Q: What does r²SCAN give for LaTi2Co2 (I4/mmm)?
A: The mean atoms-in-molecules (AIM) basin volume for La is 22.0 Å3, the mean atoms-in-molecules (AIM) basin volume for Ti is 12.0 Å3 and the mean atoms-in-molecules (AIM) basin volume for Co is 21.0 Å3.

Task: estimate the HSE result for Fr4AuCl3 (Cmmm).
Answer: computed smallest direct gap 3.90 eV, computed E$_{gap}$ with SO coupling 3.55 eV and computed smallest same-k valence-to-conduction gap with SOC 3.81 eV

Q: What does HSE06 with spin–orbit coupling give for conduction electrons in Ba(AsF$_{6}$)$_{2}$ (P1)?
A: The Seebeck coefficient (1e+18 cm⁻³ doping, 600 K) is -568 μV K⁻¹, the Seebeck coefficient (1e+19 cm⁻³ doping, 600 K) is -370 μV K⁻¹, the Seebeck coefficient (1e+20 cm⁻³ doping, 600 K) is -183 μV K⁻¹ and the Seebeck coefficient (1e+21 cm⁻³ doping, 600 K) is -46 μV K⁻¹.

Q: What does WC give for SnTiVN$_{4}$ (Cmc2$_{1}$)?
A: The DOS within ~0.4 eV of E$_{F}$ is 0.313 states/eV per atom.

Q: What does r2SCAN+rVV10 give for alpha-ThSiO$_{4}$?
A: The maximum acousto-optic figure of merit M$_{2}$ for longitudinal waves is 0.88 10⁻¹⁵ s³/kg, the highest value of the Brillouin figure n⁷p²/(ρv) is 50.0 10⁻⁹ m² s/kg, the dn_avg/dP is 0.56 10⁻³ per GPa and the largest stress-optical coefficient is 18.67 per TPa.

Task: estimate the derived from r2SCAN and from the RPA on the volume (on r2SCAN's orbitals) result for half-Heusler MgPdSb (F$\bar{4}$3m).
Answer: relative contraction on going to the RPA 1.6 %

Q: What does r²SCAN give for MgRhSi (P4/nmm)?
A: The CIELAB lightness L* is 76, the CIELAB red-green coordinate a* is 2, the CIE b* is 2 and the chroma C* is 3.

Q: What does PET-OMAD-S (machine-learned potential) give for Ba2IrCu (R3m)?
A: The mean atomic volume is 34 Å³/atom.

Task: estimate the r2SCAN+rVV10 result for a self-trapped hole polaron in Zn$_{2}$P$_{2}$S$_{6}$ (C2/m) (remark: no self-trapped carrier was found).
Answer: trapping energy E$_{trap}$ 0.00 eV

Q: What does r2SCAN with spin–orbit coupling give for LaZnPO (P4/nmm) (remark: The undoped crystal's own electrons and holes change the coefficient by 10 μV/K or more up to 10¹⁸ per cm³ at 900 K, and the second set's often at heavier doping and lower temperature too. Those values hang on the gap, and on giving electrons and holes the same relaxation time. r2SCAN usually makes a gap too narrow. HSE06 gives these bands a gap of 1.40 eV)?
A: The S (undoped, 600 K) is -298 μV K⁻¹ and the S (undoped, 900 K) is -200 μV K⁻¹.

Q: What does r2SCAN+U+rVV10 give for Br6Tl2W (I4/m)?
A: The Néel temperature is 3.4 K, the molecular-field ordering temperature is 8.7 K, the Θ$_{CW}$ is -22 K, the spin wave (SW) bandwidth W$_{SW}$ is 4.0 meV and the maximum spin wave speed c$_{max}$ is 3.0 km s⁻¹.

Q: What does r²SCAN give for EuScIn$_{6}$ (P4/mmm)?
A: The mean atoms-in-molecules (AIM) basin volume for Eu is 20.1 Å3, the mean atoms-in-molecules (AIM) basin volume for Sc is 13.6 Å3 and the mean atoms-in-molecules (AIM) basin volume for In is 26.7 Å3.

Task: estimate the r²SCAN result for Cu$_{6}$InO$_{8}$ (Fm$\bar{3}$m).
Answer: bare plasma frequency ω$_{pl}$ 1.08 eV, rms electron group velocity at E$_{F}$ 1.96 ×10⁵ m/s, ρλ 99.1 ×10⁻¹⁶ Ω m² and spin polarization P of the electric current -64 %

Q: What does r²SCAN give for ThRe4Si2 (Pnnm)?
A: The σ$_{abs}$/V for a small spherical nanoparticle in water at λ = 400–700 nm is 6.7 μm²/μm³ and the σ$_{abs}$/V for a small spherical nanoparticle in water at λ = 700–1350 nm is 3.0 μm²/μm³.

Task: estimate the GGA-PBEsol result for ordered In$_{0.75}$Ga$_{0.25}$As (R3m) (lattice parameters set to In$_{3}$GaP$_{4}$ values) (remark: doubtful: the gap is so narrow that the bands may be crossed or inverted).
Answer: computed E$_{g}$ (direct) 0.077 eV
When unstrained In0.75Ga0.25As (alloy, F-43m) is measured, the band gap is 0.57 eV (13 K, photoluminescence).

Task: estimate the r2SCAN+U result for RaCoF$_{6}$ (P$\bar{1}$).
Answer: effective electron mass at 11° to the ab-plane normal 39 m_0

Task: estimate the r²SCAN result for Hf$_{3}$Mo$_{3}$AsP$_{2}$ (P$\bar{6}$2m).
Answer: electronic density of states at the Fermi level N(E$_{F}$) 0.37 per eV per atom

Task: estimate the r2SCAN+U result for Fe2OF3 (Amm2).
Answer: bulk modulus divided by modulus of rigidity 2.86, longitudinal wave velocity 6.67 km s⁻¹, transverse elastic wave velocity v$_{t}$ 3.26 km s⁻¹, mean sound velocity v$_{m}$ 3.66 km s⁻¹, θ$_{D}$ 482 K and glass limit of κ$_{lat}$ 1.4 W/mK

Q: What does r2SCAN+rVV10 give for Hg$_{3}$TeS$_{2}$ (Cc)?
A: The mean atomic volume is 28 Å³/atom.

Task: estimate the r2SCAN+U result for CsBaMnO$_{4}$ (Pnma).
Answer: electric field gradient V$_{zz}$ at Cs 4.13 ×10²¹ V/m², quadrupole asymmetry parameter for cesium 0.28, magnitude of e²qQ/h at the Cs site 0.343 MHz, position of the highest-frequency peak in the cesium NQR spectrum 0.073 MHz, electric field gradient V$_{zz}$ at Ba -12.1 ×10²¹ V/m² and quadrupole asymmetry parameter for barium 0.30

Q: What does r2SCAN with HSE06 band edges give for substitutional Cl on the S site in K$_{2}$Ag$_{4}$S$_{3}$ (C2/m) (4i site at (0.35, 0, 0.46), under the growth conditions most favorable for the defect)?
A: The midgap formation energy is 1.09 eV.

Q: What does r²SCAN give for Ca$_{2}$NiRh$_{4}$B$_{4}$ (Fmmm)?
A: The CIELAB lightness L* is 77, the CIELAB red-green coordinate a* is 2, the CIE b* is 8 and the chroma C* is 8.

Q: What does r²SCAN give for La2Ir4ZnGa3 (P-4m2)?
A: The CIELAB lightness L* is 79, the CIELAB red-green coordinate a* is 0.00, the CIE b* is -2 and the chroma C* is 2.

Q: What does r²SCAN give for ScCuAg (P4/mmm)?
A: The mean atomic volume is 17 Å³/atom.

Q: What does r²SCAN give for ordered AgIn$_{0.5}$Ga$_{0.5}$S$_{2}$ (I$\bar{4}$)?
A: The minimum anti-site pair energy is 0.09 eV.

Q: What does r²SCAN give for Be8CoIrAl2 (P-4m2)?
A: The hole effective mass (harmonic mean over directions) is 0.298 m_0.

Q: What does r²SCAN give for Ti$_{2}$Ni$_{2}$Ga (P4$_{2}$/mnm)?
A: The CIELAB lightness L* is 81, the CIELAB red-green coordinate a* is 2, the CIE b* is 3 and the chroma C* is 3.

Task: estimate the r2SCAN+rVV10 result for YPSe$_{2}$S$_{2}$ (P$\bar{1}$).
Answer: mass-specific isochoric heat capacity at 298 K 0.388 J g⁻¹ K⁻¹

Task: estimate the r²SCAN result for KNa$_{2}$IrN$_{2}$ (Pnnm).
Answer: electron effective mass along the b axis 2.2 m_0, electron effective mass m$_{e}$* along the a direction 2.9 m_0 and electron m* (∥ c) 3.6 m_0

Task: estimate the r2SCAN with spin–orbit coupling result for conduction electrons in Ge$_{2}$S$_{3}$ (Pnma) (remark: The undoped crystal's own electrons and holes change the coefficient by 10 μV/K or more up to 10¹⁸ per cm³ at 600 K and up to 10¹⁹ at 900 K, and the second set's often at heavier doping and lower temperature too. Those values hang on the gap, and on giving electrons and holes the same relaxation time. r2SCAN usually makes a gap too narrow. HSE06 gives these bands a gap of 0.99 eV).
Answer: Seebeck coefficient (1e+18 cm⁻³ doping, 600 K) -379 μV K⁻¹, Seebeck coefficient (1e+19 cm⁻³ doping, 600 K) -471 μV K⁻¹, Seebeck coefficient (1e+20 cm⁻³ doping, 600 K) -281 μV K⁻¹ and Seebeck coefficient (1e+21 cm⁻³ doping, 600 K) -95 μV K⁻¹

Task: estimate the r²SCAN result for NiTeSe$_{2}$ (R$\bar{3}$m).
Answer: rigidity modulus 10.3 GPa, E-modulus 29.6 GPa, ν 0.43, density 6.31 g/cm3, incompressibility K 67.8 GPa and universal anisotropy 11

Q: What does r2SCAN+rVV10 give for CsAgPbF6 (P312) (on the lattice of CsNaPbF6)?
A: The computed E$_{g}$ (direct) is 1.407 eV.